First-principles data

- hafnium dioxide, interstitial Co (Coᵢ) diffusion, monoclinic, 2+ charge state, unpaired electrons: 1: r²SCAN (remark: If the spin changes on the way, to 3 unpaired electrons, the barrier in r2SCAN could be as low as 3.10 eV; If the spin changes on the way, to 3 unpaired electrons, the barrier in HSE06 could be as low as 2.89 eV; this method missed its lab check) E_m along [1 0 1] 3.37 eV
- Hf2Ni on H-terminated diamond(001): r2SCAN with HSE06 band edges (remark: this method failed its lab check) electron barrier height 4.08 eV, hole barrier height 1.22 eV
- Cu₂MgCa₅ (Immm, no. 71): r²SCAN elastic constant C11 31.3 GPa, elastic constant C12 18.2 GPa, elastic constant C13 20.1 GPa, elastic constant C22 47.9 GPa, elastic constant C23 17.0 GPa, elastic constant C33 40.1 GPa
- PdAu5Zn6 (Cmmm): r²SCAN intensity reflection coefficient at 450 nm 54 %, intensity reflection coefficient at 550 nm 65 %, intensity reflection coefficient at 633 nm 87 %, intensity reflection coefficient at 650 nm 89 %
- Ru₂CoZr₃ (P4/mmm, no. 123): r²SCAN local magnetic moment on Co 1.57 μB, local magnetic moment on Ru 0.05 μB
- Mg₃Ca₃Sr (Cmmm, no. 65): r²SCAN intensity reflection coefficient at 450 nm 52 %, intensity reflection coefficient at 550 nm 59 %, intensity reflection coefficient at 633 nm 69 %, intensity reflection coefficient at 650 nm 71 %
- interface of In₀.₁₈₇₅Al₀.₈₁₂₅As₀.₃₁₂₅P₀.₆₈₇₅ with GaAs, strained to GaAs (001): HSE06 + spin-orbit coupling valence band offset (first layer relative to the second layer) -0.729 eV, calculated band gap of the first layer 1.987 eV, calculated band gap of the second layer 1.304 eV
- Sc₁.₈Y₀.₂Si₂O₇ (C2/m, no. 12), chemically disordered alloy: r²SCAN (remark: The cell didn't keep the structure that is given, since the atoms of one kind of site moved 0.09 Å together, so its values are those of a distorted form) mixing enthalpy 2.3 meV per atom, enthalpic interaction parameter 0.139 eV per shared site, density 3.46 g/cm3, departure of the cell volume from Vegard's law (positive if larger) -0.2 %
- NiHf₂P₂ (P6₃/mmc, no. 194): r²SCAN formation energy per atom -1.29 eV/atom
- YCmCl₆ (C2, no. 5): r2SCAN+rVV10 exfoliation energy 9.3 meV Å⁻², exfoliation energy 49 meV per atom, monolayer ionization energy 8.15 eV
- SmFeN (R3̄m, no. 166): r²SCAN density of states at the Fermi level 0.39 per eV per atom
- NiYGe₃ (Cmmm, no. 65): rVV10 unit-cell parameter a 4.159 Å, b lattice parameter 21.852 Å, c lattice constant 4.136 Å; vs experiment: a = 4.06, b = 21.529, c = 4.063 Å (SmNiGe3-type orthorhombic, powder XRD, on the paper's own axes)
- Ni₃Ti (P6₃/mmc, no. 194): r²SCAN density of states at the Fermi level 0.28 per eV per atom
- NiSb(PO4)2 (P21/m): r2SCAN+U (remark: has imaginary modes; may be too low, without LO-TO splitting) highest lattice vibrational frequency 1266 cm-1
- La8Bi3Sb3 (C2): r2SCAN+rVV10 number of 5d electrons per lanthanum atom in filled states 2.2, occupied La 5d band centre relative to E_F -2.05 eV, number of 4f electrons per lanthanum atom in filled states 0.1, occupied La 4f band centre relative to E_F -1.67 eV, number of 6s electrons per bismuth atom in filled states 1.6, occupied Bi 6s band centre relative to E_F -10.91 eV
- Y₄P₃S (I4/mmm, no. 139): r²SCAN intensity reflection coefficient at 450 nm 31 %, intensity reflection coefficient at 550 nm 29 %, intensity reflection coefficient at 633 nm 27 %, intensity reflection coefficient at 650 nm 27 %